Compound  Symmetry  Theory  R2SCAN gap without the coupling [eV]  measured
TlAgTiBr6  P312, trigonal  DFT-r2SCAN  0.83  -
Tl3HSe2O8  C2/m, monoclinic  DFT-r2SCAN  4.13  -
RbBeGaBr4  P21/m, monoclinic  DFT-r2SCAN  3.49  -
AgBiMo2O8  I-4m2, tetragonal  DFT-r2SCAN  2.25  -
SrCuSbSe3  P21/m  DFT-r2SCAN  0.78  -
Ba5PbP2  I4/mcm, tetragonal  DFT-r2SCAN  0.10  -
AgCoO2 (silver cobalt oxide)  P63/mmc, hexagonal  DFT-r2SCAN  1.09  -
Al2SiTe  I-42d  DFT-r2SCAN  1.27  -
K4La3BiS8  R-3m, rhombohedral  DFT-r2SCAN  2.95  -
Ga2(HPO3)3 (gallium phosphite)  P63/m, hexagonal  DFT-r2SCAN  6.35  -
C8H12O3  P-1, triclinic  DFT-r2SCAN  5.47  -
cubic rubidium borohydride  F-43m, cubic  DFT-r2SCAN  6.49  -
SOF2  P21/c  DFT-r2SCAN  5.64  -
Tl2SrCeS4  P2/m, monoclinic  DFT-r2SCAN  0.41  -
CsAu2PSe4  I222  DFT-r2SCAN  1.48  -
Sr3WN4  C2/c, monoclinic  DFT-r2SCAN  2.40  -
Sn2TeSe  Pmc21, orthorhombic  DFT-r2SCAN  0.67  -
CaTh(BO3)2  R-3, rhombohedral  DFT-r2SCAN  5.43  -
C4H10N2  P21/c, monoclinic  DFT-r2SCAN  5.15  -
MgCd(NO2)4·2H2O  C2/c  DFT-r2SCAN  3.01  -
InSb2Se4Br  C2/m  DFT-r2SCAN  1.29  band gap = 1.35 eV (UV-vis diffuse reflectance)
Tl2HfF6  P-3m1, trigonal  DFT-r2SCAN  5.40  -
Rb2TlGaBr4  P2/m, monoclinic  DFT-r2SCAN  3.33  -
Ca4SbNSe  Cmcm, orthorhombic  DFT-r2SCAN  1.12  -